First-principles data

[r²SCAN] HfCuSiAs (space group P4/nmm): magnetization M = 0.0 μ_B/atom
[r²SCAN] BBeNb₂P (space group Pmm2, #25): theoretical density = 6.30 g cm⁻³, energy relative to the most stable decomposition products = 150 meV atom⁻¹, crystal binding energy relative to isolated atoms = 5.97 eV/atom, total DOS at the Fermi energy = 0.17 per eV per atom
[r²SCAN] magnesium gallium nitride MgGa₂N₂ (space group R3̄m, #166): CBM effective mass = 0.40 m0
[PBEsol] KNb4O5F (space group P4/mmm), B substituting for O (4-fold site), 20% B: average DOS within approximately ±0.4 eV of the Fermi level = 0.436 states/eV per atom
[HSE06+D3(BJ)] InTe, neutral In vacancy in a sheet, 36-atom cell: calculated widest gap in the density of states around EF = 1.219 eV, calculated E_LUMO − E_HOMO = 0.113 eV, M_tot per cell = 1 μ_B, maximum spin magnetic moment on a single atom = 0.079 μ_B
[PBEsol] SrPd2Si2 (space group I4/mmm): C33 = 153.2 GPa, C44 = 60.03 GPa, Poisson's ratio (Voigt–Reuss–Hill average) = 0.300, longitudinal sound speed in the polycrystalline material = 5.037 km/s, S-wave velocity of the polycrystalline material = 2.692 km/s, Debye characteristic temperature from elastic data = 340.8 K
[PBE] Sr2HoRuO6 (space group P21/c): average volume per atom = 14 Å³/atom; vs measured: volume 13.62 Å³/atom (diffraction)
[anisotropic Eliashberg theory in PBEsol] LiScRhGe (space group F-43m): Tc (aniso. Eliashberg) = 1.7 K
[PBE] Ag2BaTe2 (space group Pnma): average volume per atom = 31 Å³/atom
[PET-MAD-S 1.6 (machine-learned potential)] indium gallium antimonide In₃GaSb₄ (space group P3m1, #156), (0001) biaxial strain, ε∥ = +4.5%, ε⊥ = 0: strain energy Es = 41.15 meV atom⁻¹, avg. in-plane stress (+ = tension) = 3.985 GPa
[PBEsol] AgIr (space group P4/mmm): average DOS within approximately ±0.4 eV of the Fermi level = 1.310 states/eV per atom, spin polarisation near the Fermi level = -5.47 %, maximum spin magnetic moment on a single atom = 0.327 μ_B
[the learned potential PET-MAD (on structures that it relaxed and DFT didn't)] calcium tin sulfide CaSnS₃ (space group R3̄, #148), ion: Ca, by: vacancy: MLIP energy barrier for calcium migration via the vacancy mechanism = 1.61 eV, Ca vacancy migration barrier for 3D diffusion (machine-learning potential) = 1.61 eV